Simulation summary

[r2SCAN + spin-orbit coupling] Hf3GeO8 (space group I-42m), holes: thermopower at room temperature for a doping level of 1e+18 cm⁻³ = 683 μV K⁻¹, thermopower at room temperature for a doping level of 1e+19 cm⁻³ = 486 μV K⁻¹, thermopower at room temperature for a doping level of 1e+20 cm⁻³ = 294 μV K⁻¹, thermopower at room temperature for a doping level of 1e+21 cm⁻³ = 147 μV K⁻¹
[r²SCAN] Cu8GaGe2 (space group Immm, #71): real dielectric function ε1(633 nm) = -9.8, ε″(633 nm) = 8.2
[r²SCAN] CrPd4Au4 (space group I4/mmm), neutral B interstitial, 27-atom cell (remark: not the ground state; doubtful): M_tot per cell = 12.09 Bohr magnetons
[HSE06 + spin-orbit coupling] Ag3BO3 (space group R-3c, #167), electron carriers: thermopower at 900 K for a doping level of 1e+18 cm⁻³ = -568 μV K⁻¹, thermopower at 900 K for a doping level of 1e+19 cm⁻³ = -371 μV K⁻¹, thermopower at 900 K for a doping level of 1e+20 cm⁻³ = -184 μV K⁻¹
[r²SCAN] CaLa2Zn2 (space group P4/mbm, #127): plasma frequency = 2.58 eV, RMS Fermi velocity = 2.96 ×10⁵ m/s, resistivity–mean free path product (ρλ) = 25.0 ×10⁻¹⁶ Ω m², minimum unscreened plasma frequency = 2.23 eV, Drude plasma energy (maximum over directions) = 3.17 eV, ρλ along the most favorable axis = 17.1 ×10⁻¹⁶ Ω m²
[r2SCAN+rVV10] cubic TaC(100) deposited on hexagonal Cd(10-10): interfacial work of separation = 1.19 J/m2, shortest nearest-neighbor distance across the interface = 2.45 Å, work function of the film minus that of the substrate = -0.395 eV
[perturbation theory (r2SCAN)] RbLaS4 (space group P4/nbm, #125): high-frequency dielectric constant used as input to AMSET = 5.0
[HISS] Fe2Pd3Ni3 (space group Pmmm, #47), -3% biaxial strain in the (001) plane: magnetic moment = 1.25 Bohr magnetons per atom
[r2SCAN+rVV10] ZnMnIn4S8 (space group Cm, #8): monolayer strain on release from the crystal = -0.2 %, interlayer distance in the bulk crystal = 12.45 Å, shortest interlayer contact = 3.64 Å
[r²SCAN] HfTi2AlN (space group P4/mmm, #123): size of the Ti NMR quadrupolar coupling CQ = 55.1 MHz, highest Ti NQR frequency = 11.7 MHz, EFG tensor eigenvalue Vzz for Al = 0.86 ×10²¹ V/m², asymmetry parameter η of the Al EFG tensor = 0.04, size of the Al NMR quadrupolar coupling CQ = 3.05 MHz, highest Al NQR frequency = 0.915 MHz
[HSE06] KSO2Cl (space group P21): theoretical energy gap = 4.42 eV
[HSE06] spinel ZnCo2O4: theoretical energy gap = 3.95 eV; vs lab value: ZnCo2O4 (Fd-3m): band gap 1.3 eV (film, x-ray photoemission and absorption with optical spectroscopy)
[r²SCAN] Ba3Cu2Ag4 (space group C2/m, #12), (100) facet, half a plane of Ba termination above Ag: surface energy per unit area = 0.65 J/m2
[r²SCAN] 1T-NbTe2, at 2 GPa: mean density of states in a window of roughly ±0.2 eV centred on EF = 0.614 states/eV per atom, average electron speed at the Fermi level = 4.701 10⁵ m/s
[r2SCAN+rVV10] cubic InP(110) deposited on cubic LaAlO3(110): interfacial work of separation = 0.682 J/m2, shortest nearest-neighbor distance across the interface = 1.69 Å, dipole potential step across the interface = 0.934 eV
[PBEsol] BaLaZn4 (space group P6/mmm): lowest zone-centre optic mode frequency (negative when imaginary) = 44.72 cm⁻¹
[r²SCAN] Mg4PdPt5 (space group Pmmm, #47): G-modulus = 62.7 GPa, elastic modulus = 166 GPa, Poisson ratio = 0.32, ρ_calc = 12.7 g/cm^3, bulk modulus under hydrostatic loading = 152 GPa, universal anisotropy index A^U = 0.86
[r2SCAN+rVV10] tetragonal InGaP2(001) [zincblende (100)] deposited on cubic CuBr(100), fit 2: distance between the closest film and substrate atoms = 2.16 Å
[r2SCAN+rVV10] C2H2ClN3 (space group Pca2_1, #29): EFG tensor eigenvalue Vzz for Cl = 37.0 ×10²¹ V/m², asymmetry parameter η of the Cl EFG tensor = 0.08, size of the Cl NMR quadrupolar coupling CQ = 73.0 MHz, highest Cl NQR frequency = 36.6 MHz
[QSGW with the vertex] tetragonal SrMoO4, on the r2SCAN structure: theoretical direct band gap = 6.91 eV
[r2SCAN+U] NiSn(BO3)2 (space group R-3, #148), at 300 K: phonon frequency below which 50% of the heat is carried = 94 cm⁻¹, phonon frequency below which 90% of the heat is carried = 201 cm⁻¹
[r2SCAN+rVV10 with HSE06 band edges] Y2Te3 (space group R-3m, #166), Te monovacancy, site 6c at 0 0 0.22 (remark: further charges may be stable): unpaired electron number in the q = +2 state = 0.00, unpaired electron number in the q = +1 state = 1, unpaired electron number in the q = 0 state = 0.00
[r²SCAN] BaAg2SiS3Se (space group Cm, #8): average nearest-neighbor distance for sulfur atoms = 2.128 Å
[r2SCAN on a learned potential's paths] DyMoO4Cl (space group C2/m), Cl migration by the vacancy mechanism, charge: -1, path: the easiest: migration energy = 1.15 eV
[r²SCAN] Y6ScZn2 (space group C2/m, #12) (remark: metallic, and in good metals electrons carry most of the heat): B/G = 1.95, speed of sound (longitudinal) = 4.10 km/s, transverse sound velocity = 2.26 km/s, vm = 2.52 km/s, T_Debye = 249 K, κL,min = 0.53 W m⁻¹ K⁻¹
[PBEsol] La4Y2C3Se3 (space group C2/m) (remark: doubtful: the cell and its end members may not have kept one structure): E_mix (ref. Y2CSe and La2CSe, both R-3m) = 25.56 meV per atom
[r2SCAN+U] Ca2NbWO6 (space group P21/c), at 300 K: κL ∥ a (within one 100 nm grain) = 3.9 W m⁻¹ K⁻¹, lattice thermal conductivity along the b axis within a single 100 nm grain = 3.8 W m⁻¹ K⁻¹, grain-interior phonon thermal conductivity parallel to c at 100 nm grain size = 3.8 W m⁻¹ K⁻¹
[HSE06] RuCoCu2Al6 (space group P3m1, #156): elastic constant C33 = 284.5 GPa, elastic constant C44 = 78.03 GPa, Poisson's ratio (Voigt–Reuss–Hill average) = 0.247, speed of sound (longitudinal, polycrystalline) = 6.824 km/s, isotropic aggregate VS = 3.954 km/s, Debye temperature ΘD from the average sound velocity = 535.4 K
[r²SCAN] Sc2Mg2Ti (space group I4/mmm, #139): Sc 3d projected DOS at the Fermi level (states/eV per Sc atom) = 0.66, Ti 3d projected DOS at the Fermi level (states/eV per Ti atom) = 0.35
[r²SCAN] CuBSe2 (space group Pna21): electron effective mass along [001] = 0.33 m_e, electron effective mass me* along the b direction = 0.68 m_e, electron effective mass along a = 1.8 m_e
[r²SCAN] MgTiZn4 (space group Pmmm): ρλ along the worst axis = 27.8 ×10⁻¹⁶ Ω m²
[r²SCAN] YAuIn3 (space group I4mm, #107) (remark: metallic, and in good metals electrons carry most of the heat): B/G = 2.51, speed of sound (longitudinal) = 3.55 km/s, transverse sound velocity = 1.81 km/s, vm = 2.03 km/s, T_Debye = 209 K, κL,min = 0.48 W m⁻¹ K⁻¹